{"formula": "tetragonal La-Cu-Al compound La₂CuAl₇", "sg": "P4mm, No. 99", "xc": "r²SCAN", "bulk elastic modulus [GPa]": 79}
{"formula": "orthorhombic Y-Mg-Ag compound Y₃Mg₄Ag₄", "sg": "Immm, No. 71", "xc": "r²SCAN", "bulk elastic modulus [GPa]": 59}
{"formula": "orthorhombic vanadium molybdenum boride VMoB₂", "sg": "Pmc2₁, No. 26", "xc": "PBEsol", "bulk elastic modulus [GPa]": 310}
{"formula": "monoclinic CdCuInMgSe₄", "sg": "Cm, No. 8", "xc": "PBEsol", "bulk elastic modulus [GPa]": 54}
{"formula": "tetragonal AgMgO₄Sb", "sg": "I4̄, No. 82", "xc": "PBEsol", "bulk elastic modulus [GPa]": 53}
{"formula": "orthorhombic MgCO₃ (magnesium carbonate)", "sg": "Pnma, No. 62", "measured": "MgCO3 (R-3c): bulk modulus 114.7 GPa (Brillouin scattering)", "xc": "r²SCAN", "bulk elastic modulus [GPa]": 112}
{"formula": "BaPtV2O8", "sg": "C2/m", "xc": "r²SCAN", "bulk elastic modulus [GPa]": 56}
{"formula": "rhombohedral lithium tungsten nitride Li₃WN₃", "sg": "R3m, No. 160", "xc": "r²SCAN", "bulk elastic modulus [GPa]": 121}
{"formula": "La3Ag2Zn2", "sg": "Immm", "xc": "r²SCAN", "bulk elastic modulus [GPa]": 47}
{"formula": "BaSrPt2Ge6", "sg": "Amm2", "xc": "PET-OMAD-S (machine-learned potential)", "bulk elastic modulus [GPa]": 81}
{"formula": "tetragonal nickel rhodium platinum germanide Ni₂RhPtGe₂", "sg": "P4mm, No. 99", "xc": "r²SCAN", "bulk elastic modulus [GPa]": 208}
{"formula": "Sc5C", "sg": "R-3m", "xc": "PBEsol", "bulk elastic modulus [GPa]": 66}
{"formula": "BeMgSe2", "sg": "P-4m2", "xc": "MACE-MPA-0 (machine-learned potential)", "bulk elastic modulus [GPa]": 58}
{"formula": "orthorhombic Fe-Al compound FeAl₂", "sg": "Fddd, No. 70", "case": "no spin", "xc": "r²SCAN", "bulk elastic modulus [GPa]": 162}
{"formula": "VRuRh", "sg": "P63/mmc", "xc": "r²SCAN", "bulk elastic modulus [GPa]": 278}
{"formula": "monoclinic cobalt rhodium iridium oxide CoRh₂IrO₈", "sg": "P2/m, No. 10", "xc": "r2SCAN+U", "bulk elastic modulus [GPa]": 247}
{"formula": "orthorhombic lanthanum palladium arsenide La₃Pd₄As₄", "sg": "Immm, No. 71", "xc": "r²SCAN", "bulk elastic modulus [GPa]": 101}
{"formula": "La2Zn3Ga5", "sg": "P-4m2", "xc": "r²SCAN", "bulk elastic modulus [GPa]": 77}
{"formula": "tetragonal scandium germanide Sc₃Ge₂", "sg": "P4/mbm, No. 127", "xc": "r²SCAN", "bulk elastic modulus [GPa]": 92}
{"formula": "c-boron phosphide", "measured": "bulk modulus 173 GPa (zinc blende, elastic measurements)", "xc": "PBE0", "bulk elastic modulus [GPa]": 175}
{"formula": "BaRh2GeAs", "sg": "I4mm", "xc": "MACE-MPA-0 (machine-learned potential)", "bulk elastic modulus [GPa]": 72}
{"formula": "tetragonal BiO₄Sc₄Si₂", "sg": "I4/mmm, No. 139", "xc": "r²SCAN", "bulk elastic modulus [GPa]": 96}
{"formula": "tetragonal lithium calcium cerium fluoride Li₂CaCeF₈", "sg": "I4̄, No. 82", "xc": "r²SCAN", "bulk elastic modulus [GPa]": 74}
{"formula": "tetragonal cesium thallium bromide Cs₃Tl₂Br₇", "sg": "I4/mmm, No. 139", "xc": "r2SCAN+rVV10", "bulk elastic modulus [GPa]": 20}
{"formula": "tetragonal zirconium palladium arsenide ZrPd₅As", "sg": "P4/mmm, No. 123", "xc": "r²SCAN", "bulk elastic modulus [GPa]": 166}
{"formula": "orthorhombic Sr-Zn-In compound Sr₃Zn₈In₃", "sg": "Immm, No. 71", "xc": "r²SCAN", "bulk elastic modulus [GPa]": 50}
{"formula": "2H delafossite cuprous chromite", "measured": "CuCrO2 (delafossite, rhombohedral, R-3m): bulk modulus 156 GPa (powder, high-pressure XRD)", "xc": "r2SCAN+U", "bulk elastic modulus [GPa]": 173}
{"formula": "cubic magnesium manganese oxide Mg₃MnO₄", "sg": "Pm3̄m, No. 221", "xc": "r2SCAN+U", "bulk elastic modulus [GPa]": 161}
{"formula": "PbCd2SnSe4", "sg": "Fmmm", "xc": "PET-OMAD-S (machine-learned potential)", "bulk elastic modulus [GPa]": 58}
{"formula": "BaTiIrO6", "sg": "P312", "xc": "r²SCAN", "bulk elastic modulus [GPa]": 98}
{"formula": "orthorhombic Ti-Au-Zn-Ga compound TiAuZnGa", "sg": "Pmmm, No. 47", "xc": "PET-OMAD-S (machine-learned potential)", "bulk elastic modulus [GPa]": 123}
{"formula": "rhombohedral La-Pd compound La₂Pd₁₇", "sg": "R3̄m, No. 166", "xc": "r²SCAN", "bulk elastic modulus [GPa]": 151}